formula; symmetry; case; functional; remark; result; lab value
SrCo₂Al₉; P6/mmm, #191; -; r2SCAN; -; mean imaginary part of the interband dielectric function from 800 to 2500 nm 16; -
PrRu3B2; P6/mmm; -; r2SCAN; -; "G-modulus 108 GPa; elastic modulus 279 GPa; transverse contraction ratio 0.29; ρ 9.54 g/cc; hydrostatic bulk modulus 227 GPa; AU 0.03"; -
Sr₂CaCu₂O₄Cl₂; I4/mmm, #139; -; r2SCAN; -; ab-plane effective electron mass 0.66 mₑ; -
Ca₃Mg₂Cu₂P₄; P3̄m1, #164; T/K = 600; r2SCAN; -; "a-axis κph within one 100 nm crystallite 2.6 W/m·K; b-axis lattice thermal conductivity of a single 100 nm grain 2.6 W/m·K; lattice thermal conductivity along the c axis within a single 100 nm grain 1.4 W/m·K"; -
CoRhF₆; P1̄, #2; -; r2SCAN+U; -; "energy above hull (E_hull) 0.0 meV atom⁻¹; ρ 4.72 g/cc"; -
ordered Hf₀.₅Zr₀.₅S₂; C2/m, #12; -4.5% uniaxial deformation along [010]; r2SCAN+D3(BJ); -; "cell parameter a 12.22 Å; b-axis lattice constant 3.484 Å; c 6.370 Å; ρ 4.939 g/cc; average nearest-neighbor distance 2.523 Å; smallest first-neighbour distance of sulfur 2.512 Å"; -
amorphous O-Zr (33.3 at.% Zr, balance O); -; Te dopant on a Zr site (TeZr), ⟨…⟩ over sites; HSE06; "this method failed its lab check; a learned potential made the glass"; "effective U for charge state +1 -1.00 eV; effective U for charge state 0 2.73 eV"; -
Au2SnTe3; C2/m; -; r2SCAN+rVV10; -; "DOS-weighted average of E − EF over occupied Te 5s states -11.52 eV; number of electrons in occupied 5p states per Te atom 4.3; DOS-weighted average of E − EF over occupied Te 5p states -3.08 eV"; -
C₂₄H₂₈N₂; P1̄, #2; -; r2SCAN+rVV10; -; bulk modulus B 12 GPa; -
CrO3; Ama2; -; r2SCAN+rVV10 and r2SCAN; signs depend on the cell's orientation; "piezo constant e15 -0.14 C m⁻²; piezo constant e24 0.16 C m⁻²; piezo constant e31 0.13 C m⁻²; piezo constant e32 0.15 C m⁻²; piezo constant e33 -0.23 C m⁻²"; -
NiHf₂Te₂; P3̄m1, #164; -; the RPA on formation and cohesion (on r2SCAN's orbitals); -; "ΔEf^RPA -0.44 eV atom⁻¹; RPA cohesive energy 4.71 eV atom⁻¹"; -
A15 Ti₃Ir; -; -; r2SCAN; without LO-TO splitting; ω_max(Γ) 324 cm^-1; -
LaY₂Mg; P4/mmm, #123; -; r2SCAN; -; "optical reflectivity R at 450 nm 62 %; optical reflectivity R at 550 nm 58 %; optical reflectivity R at 633 nm 54 %; optical reflectivity R at 650 nm 53 %"; -
Sr₂CaGa₂Ge₂; Immm, #71; -; r2SCAN; -; "Sr 4d PDOS at EF (states/eV/Sr atom) 0.32; Ca 3d PDOS at EF (states/eV/Ca atom) 0.37; Ga 4s PDOS at EF (states/eV/Ga atom) 0.048; Ga 4p PDOS at EF (states/eV/Ga atom) 0.20; Ge 4s PDOS at EF (states/eV/Ge atom) 0.003; Ge 4p PDOS at EF (states/eV/Ge atom) 0.13"; -
Ba₂Ag₃AuIn₄; P4̄m2, #115; -; r2SCAN; -; DOS at the Fermi level 0.56 per eV per atom; -
silica(001) [I4̄2d]/cubic strontium sulfide (100); -; -; r2SCAN+rVV10 with HSE06 band edges; -; "valence band offset (SiO₂ relative to SrS) -3.15 eV; conduction band offset (SiO₂ relative to SrS) 1.26 eV"; -
Ba₂Ga₃Ge; Fmmm, #69; -; r2SCAN; -; "elastic stiffness constant C11 109 GPa; elastic stiffness constant C12 16.3 GPa; elastic stiffness constant C13 19.9 GPa; elastic stiffness constant C22 84.9 GPa; elastic stiffness constant C23 16.5 GPa; elastic stiffness constant C33 111 GPa"; -
NbAuZn₂; P4/mmm, #123; -; r2SCAN; -; volume per atom 15.8 Å³/atom; -
ordered ScSe₀.₂Te₀.₈; R3̄m, #166; -; r2SCAN+D3(BJ)-ATM; -; volume per atom 24.1 Å³/atom; -
CoIr₆Pt; C2/m, #12; -; r2SCAN; -; "Co 3d PDOS at EF (states/eV/Co atom) 1.08; Ir 5d PDOS at EF (states/eV/Ir atom) 0.87; Pt 5d PDOS at EF (states/eV/Pt atom) 0.84"; -
beta-SrBr₂; -; -; r2SCAN; -; "ρ 4.05 g/cc; E_compound − E_competing phases 11 meV atom⁻¹; cohesive energy 3.89 eV atom⁻¹"; SrBr2 (P4/n): density = 4.21 g/cm³, cohesive energy = 263.6 kcal/mol
Mg₅SiO₄; R3̄m, #166; -; r2SCAN; -; "lowest plasma energy Ep over electric-field directions 0.43 eV; ratio of the second-largest to the largest principal plasma energy 1; α_sol (flat surface) 48 %; light transmittance τv of a layer of thickness 10 nm under daylight illumination 82 %; localized surface plasmon resonance quality factor −ε1/ε2 at 633 nm 1.03; reflectance (633 nm) 53 %"; -
TaWB₂; Amm2, #38; -; r2SCAN; -; "absorption cross section per unit volume of a small sphere in water from 400 to 700 nm 15 μm²/μm³; absorption cross section per unit volume of a small sphere in water from 700 to 1350 nm 4.8 μm²/μm³"; -
pyrochlore In₂Ge₂O₇; -; missing O atom (VO), Wyckoff site 48f, x = 0.42, y = 0.12, z = 0.12, optimal growth conditions for forming this defect; r2SCAN with HSE06 band edges; further charges may be stable; "E_f(q = +2, EF = E_VBM) -4.63 eV; E_f(q = +1, EF = E_VBM) -1.57 eV; E_f(q = 0, EF = E_VBM) 1.51 eV"; -
C₆H₅O₂N; P1̄, #2; -; r2SCAN+rVV10; -; volume per atom 9.1 Å³/atom; volume = 9.83 Å³/atom (293 K, diffraction)
Zr₂Al₃; P4/m, #83; -; optB88-vdW; -; volume per atom 18.7 Å³/atom; -
SrFe₃(P₂O₇)₂; P2₁/c, #14; -; r2SCAN+U; -; "energy above hull (E_hull) 0.0 meV atom⁻¹; ρ 3.83 g/cc"; -
TaW₅Mo₄; P4/mmm, #123; (001)-plane biaxial strain: +1.5%; r2SCAN; -; "strain energy per atom 11.19 meV atom⁻¹; mean biaxial stress (tension positive) 7.641 GPa"; -
BaCrO4; Cmcm; -; r2SCAN shifted to the HSE06 gap; -; "RI (long-wavelength limit) 1.91; optical dielectric constant 3.67; real part of the complex refractive index at 589 nm 1.98; Δn (long-wavelength limit) 0.077; double refraction for 589 nm light 0.086; Abbe number (νd) 20"; BaCrO4 (hashemite, Pnma): refractive index = 1.96 (at 589 nm, orthorhombic)
Ni5PtB6; Cm; -; PBEsol; without LO-TO splitting; ω_max(Γ) 786 cm^-1; -
HfNb₂Bi; P4₂/mmc, #131; -; r2SCAN, with independent particles; -; "k_film(193 nm) 2.35; index of refraction of the film at 193 nm 1.90; thickness giving an optical density (OD) of 3 at a wavelength of 193 nm 45 nm"; -
AgZnIn; P4/nmm, #129; -; r2SCAN; -; "number of electrons in occupied 5p states per In atom 2.2; DOS-weighted average of E − EF over occupied In 5p states -3.46 eV"; -